## CdMn3Ti2O8 in Imm2, double counting: following, kelvin: 600
PBEsol+DMFT at 600 K results
magnetic-ion share of the DMFT DOS at the gap edge where that share is smaller (0 if gapless or if a wide band sets the gap): 1 %

## ordered CsNaMg0.5Zn0.5O2 in C2
r2SCAN results
crystallographic density D_x: 4.656 g/cm³
average distance from each atom to its closest neighbor: 2.266 angstrom
a: 6.540 angstrom
b lattice parameter: 10.42 angstrom
c-axis lattice parameter: 5.564 angstrom
β (conventional cell): 118.9 degrees

## HoMnGe in Pnma
r2SCAN results
N_5d(E_F) of Ho in states/(eV·Ho atom): 1.11
N_3d(E_F) of Mn in states/(eV·Mn atom): 0.89
N_4s(E_F) of Ge in states/(eV·Ge atom): 0.012
N_4p(E_F) of Ge in states/(eV·Ge atom): 0.17

## IrAl3(0001) slab in P6_3/mmc, 15.5 Å thick
HSE06 results
DOS near E_F (about ±0.2 eV): 0.374 states/eV per atom

## Sr4Zn in I4/m
r2SCAN results
stiffness coefficient c16: 5.0 GPa

## Ru2CoNiSi4 in Cmmm
r2SCAN results
remark: doubtful: the average over energy may be far from the value at the Fermi level itself, and can even change the other way
DOS near E_F (about ±0.2 eV): 0.582 states/eV per atom

## KLuO2 in R-3m, at 300 K
r2SCAN results
median velocity of phonons carrying heat along the worst-conducting direction: 2.2 km/s
median τ_ph (heat carriers, lowest-κ direction): 15 ps

## MoRh7 in Fm-3m
r2SCAN results
stiffness coefficient c11: 451 GPa
stiffness coefficient c12: 205 GPa
stiffness coefficient c44: 201 GPa

## Sr8PN2 in C2/m
r2SCAN+rVV10 results
ρλ along the worst axis: 202 ×10⁻¹⁶ Ω m²
current spin polarisation P: 50 %

## MgBe8C3N2(105) slab in I-4m2
r2SCAN results
remark: may be polar
surface energy: 1.48 J m⁻²

## FrTcF8 in P4/nmm
r2SCAN results
theoretical minimum direct band gap: 1.24 eV
theoretical SOC-corrected band gap: 1.23 eV
theoretical minimum direct band gap with spin-orbit coupling: 1.24 eV

## Y2FeNiAl4 in Amm2
r2SCAN results
formation energy from the elements: -0.50 eV per atom

## Ni4AuSe8 in F-43m
r2SCAN results
unscreened intraband plasma energy: 2.52 eV
lowest bulk plasmon energy: 4.78 eV
above-plasmon transparency window width: 0.00 eV
−ε′/ε″ (633 nm): 0.11
fraction of incident sunlight absorbed by an opaque specimen: 47 %
luminous transmittance T_lum for a 10 nm thin film: 35 %

## YMg5Rh in Cmcm
r2SCAN results
mean Bader effective charge Q_B of Y: 1.50 e
mean Bader effective charge Q_B of Mg: 0.55 e
mean Bader effective charge Q_B of Rh: -4.23 e

## KLi2AsSe4 in I-42m, Mo on As's site, in the growth that favours it most
r2SCAN+rVV10 with HSE06 band edges results
remark: further charges may be stable
E_form at the VBM (q = +1): 0.24 eV
E_form at the VBM (q = 0): 1.27 eV
E_form at the VBM (q = -1): 3.27 eV

## zinc sulfide in P3m1
PBEsol results
average volume per atom: 19.2 Å^3/atom
expt.: ZnS (4-layer polytype, P63mc): volume 19.81 Å³/atom (diffraction)